Computed values

[HSE06 hybrid DFT] RbEuGeS₄ in P2₁, No. 4: theoretical band-gap energy = 0.8 eV
[r2SCAN+rVV10] (210) Cd₃BeSe₄ surface in P-43m, No. 215, Se-terminated, with CdBe beneath, from the bulk band edges: surface IP = 6.6 eV
[r2SCAN meta-GGA] (0001) trigonal Ti₂C surface in R-3m, No. 166: surface formation energy = 2.0 J/m2
[r2SCAN meta-GGA] YbCN2 in Pnma: net magnetic moment μ = 0.0 μB per atom
[r2SCAN meta-GGA] ordered Ba₀.₇₅Ca₀.₂₅F₂ in I4/mmm, No. 139: distance to the convex hull = 38 meV per atom, atomization energy per atom = 5.43 eV per atom, mass per unit volume = 4.62 g/cm³
[B3LYP] hexagonal TiB₂: rigidity modulus μ of the isotropic aggregate = 256 GPa, Young's modulus of a randomly oriented polycrystal = 576 GPa, isotropic Poisson's ratio = 0.127, elastic stiffness constant C11 = 662 GPa, elastic stiffness constant C12 = 79.4 GPa, elastic stiffness constant C13 = 99.1 GPa [lab value: shear modulus 262.6 GPa (single crystal, 300 K, rectangular parallelepiped resonance), Young's modulus 560 GPa (298 K), Poisson's ratio 0.11 (AlB2 type), C11 654.4 GPa (single crystal, 300 K), C12 48.98 GPa (single crystal, 300 K), C13 98.4 GPa (single crystal, 300 K, rectangular parallelepiped resonance)]
[DFT (PBEsol)] BaTeWO₆ in P3, No. 143: elastic stiffness constant C33 = 43.71 GPa, elastic stiffness constant C44 = 27.87 GPa, Poisson's ratio (Hill) = 0.330, speed of sound (longitudinal, polycrystalline) = 3.477 km/s, polycrystalline transverse sound velocity = 1.753 km/s, θD^el = 231.8 K
[HSE06 hybrid DFT] Ba(OH)I·4H2O in P-1: theoretical direct gap Eg^dir = 4.82 eV, theoretical band gap with SOC = 4.64 eV, theoretical minimum direct band gap with spin-orbit coupling = 4.64 eV
[r2SCAN+rVV10] CsLiPbCl₄ in P2₁/m, No. 11: conduction-band effective mass = 1.70 m_0
[HSEsol] Cd₃₁SnSe₂₄S₈ in Cm, No. 8: theoretical band gap with SOC = 1.48 eV, mass per unit volume = 5.50 g/cm³, formation energy with respect to competing phases = 23 meV per atom
[HSE06 with spin-orbit coupling] ZrTe₅ in Cmcm, No. 63: HSE06+SOC band gap = 0.05 eV, HSE06 topologically non-trivial gap = 0.05 eV
[r2SCAN meta-GGA] La₂YTl₃Se₆ in C2/m, No. 12: static relative permittivity = 22
[r2SCAN meta-GGA] Au₈Ga₂Ge in C2/m, No. 12: E_form = 0.0 eV per atom
[r2SCAN+rVV10] Sr₄Bi₂Sb in I-42d, No. 122: Bi 6s orbital occupancy per atom = 1.8, centre of gravity of the occupied Bi 6s states with respect to the Fermi energy = -9.70 eV, Bi 6p orbital occupancy per atom = 4.7, centre of gravity of the occupied Bi 6p states with respect to the Fermi energy = -1.03 eV, Sb 5s orbital occupancy per atom = 1.8, centre of gravity of the occupied Sb 5s states with respect to the Fermi energy = -8.02 eV
[Ziman's formula (on r2SCAN's electron-phonon coupling, with PBEsol's spin-orbit correction)] Hf₈ReOs₇ in Pm-3m, No. 221, spin-orbit: if heavy: phonon-limited TCR at 300 K (r2SCAN, including any SOC correction) = 0.358 % per K
[HSE06 with r2SCAN's spin-orbit shift] Bi2Te3 on PtS2: theoretical bandgap of PtS₂ = 2.62 eV
[r2SCAN+rVV10] La₃Pd₃Bi₄ in I-43d, No. 220: EFG tensor eigenvalue Vzz for La = 4.56 ×10²¹ V/m², ηQ(La) = 0.00, magnitude of the La quadrupole coupling constant = 22.7 MHz, highest zero-field quadrupole resonance frequency of the La nuclei = 4.86 MHz, EFG tensor eigenvalue Vzz for Pd = -3.24 ×10²¹ V/m², ηQ(Pd) = 0.00
[r2SCAN meta-GGA] Mg₂Zn in Fddd, No. 70: V/N = 19 Å³/atom
[DFT-LDA] CsCuIrCl₆ in P312, No. 149: highest spin moment of any atom = 0.398 Bohr magnetons
[r2SCAN meta-GGA] Ag6GaSn in P4/mmm: volume-normalised absorption cross-section of a small spherical particle in water over 400–700 nm = 23 μm²/μm³, volume-normalised absorption cross-section of a small spherical particle in water over 700–1350 nm = 1.5 μm²/μm³
[r2SCAN+rVV10] C16H20MnN8O6 in P-1: stiffness matrix element C45 = 6.3 GPa, stiffness matrix element C46 = 0.7 GPa, stiffness matrix element C56 = -3.8 GPa
[a learned potential] amorphous Ge38Si14Se33.1S14.9: ρ_mass = 3.797 g/cm³, atom density = 36.610 atoms/nm³, mean coordination number = 3.032
[r2SCAN+rVV10] Zr4C2O in C2/m: bulk modulus B0 = 179 GPa
[HSE06 hybrid DFT] Ca3Ga2N4 in C2/c: a-axis lattice thermal conductivity at 300 K (BTE, HSE06) = 4.32 W/m·K, κL along b at 300 K (BTE, HSE06) = 4.21 W/m·K, component of the lattice thermal conductivity tensor along c at 300 K (DFT-HSE06, BTE) = 5.34 W/m·K, MFP below which phonons contribute 50% of κ_lat at 300 K (HSE06, BTE) = 37.3 nm, average isotopically pure lattice thermal conductivity at 300 K (BTE, HSE06) = 4.66 W/m·K, HSE06-BTE ratio of four-phonon to total scattering for heat-conducting modes at T = 300 K = 10.8 %